Calculated properties

compound  symmetry  case  measured  theory  result
InGaN$_2$  P$\bar{4}$m2, #115  biaxial ε$_∥$ = -2%, (110) plane  -  PBEsol on HSE06 bands + spin-orbit coupling  electron mobility at 300 K (mean over directions) 2602 cm²/(V s); electron mobility at 300 K (in the strained plane, on average) 2603 cm²/(V s); electron mobility at 300 K (normal to the strained plane) 2601 cm²/(V s); hole mobility at 300 K (mean over directions) 219.8 cm²/(V s); hole mobility at 300 K (in the strained plane, on average) 270.0 cm²/(V s); hole mobility at 300 K (normal to the strained plane) 119.5 cm²/(V s)
antiperovskite Sc$_3$InN  Pm$\bar{3}$m, #221  -  -  PBEsol  Poisson's ratio (Hill average) 0.193; longitudinal speed of sound in a polycrystal 6.788 km/s; transverse speed of sound in a polycrystal 4.188 km/s; elastic Debye temperature 532.2 K
SrBi$_3$  Pm$\bar{3}$m, #221  -  -  r²SCAN  density 9.20 g/cm³; energy above competing phases 55 meV/atom; cohesive energy 2.64 eV/atom; states at Fermi level 0.44 per eV per atom
sillenite Bi$_{12}$TiO$_{20}$  -  -  density 9.1 g/cm³ (sillenite, single crystal, pycnometry)  r²SCAN  density 8.96 g/cm³; energy above competing phases -8 meV/atom; cohesive energy 4.18 eV/atom
HfTiSi  I4/mmm, #139  -  -  PBEsol with the coupling to phonons  Sommerfeld coefficient γ 9.83 mJ/(mol K²)
Ca3BN3  P4/mmm  -  -  PBEsol  lowest optical phonon at the zone centre (negative if imaginary) 107.0 cm⁻¹
Ra$_2$TiSnO$_6$  P6$_3$mc, #186  -  -  an independent-particle absorption spectrum (r²SCAN, shifted to G0W0's gap)  photon energy at which absorption reaches 1 per μm 5.19 eV; birefringence at 230 nm 0.339; refractive index at 230 nm 2.75; calculated height of the onset of absorption above the band gap 0.27 eV
Cr2O3  R-3c  -  volume 9.64 Å³/atom (diffraction)  r²SCAN  volume 9.6 Å³/atom
InS (indium monosulfide)  Fm$\bar{3}$m, #225  -  InS (Pnnm): volume 23.29 Å³/atom (diffraction)  PBEsol  volume 21.8 Å³/atom
Ca2Sn2Ge3O12  I41/acd  -  -  r²SCANh  calculated least direct gap 4.07 eV; calculated band gap with spin-orbit coupling 4.07 eV; density 5.02 g/cm³; energy above competing phases 29 meV/atom
Rh$_2$CuSi  Fm$\bar{3}$m, #225  compare: mixture  -  LDA against the same mixture  energy in LDA above the mixture of its competing phases -1 meV per atom
InBr (indium(I) bromide)  Cmcm, #63  -  band gap 2.13 eV (an indirect exciton gap, at 2 K, by wavelength-modulated absorption, on a single crystal)  r²SCAN+rVV10  calculated band gap 0.99 eV
TiMo$_2$  I4/mmm, #139  -  -  PET-OMat-S (machine-learned potential)  formation energy -0.15 eV/atom
CsSc(SH)$_4$  I$\bar{4}$, #82  -  -  HSE06  calculated band gap 4.56 eV
AgLuTe2  P-421m  -  -  r²SCAN  formation energy -1.00 eV/atom
LiSrLaFeO6  F-43m  -  -  r²SCAN+U  density 5.71 g/cm³; energy above competing phases 63 meV/atom; states at Fermi level 0.39 per eV per atom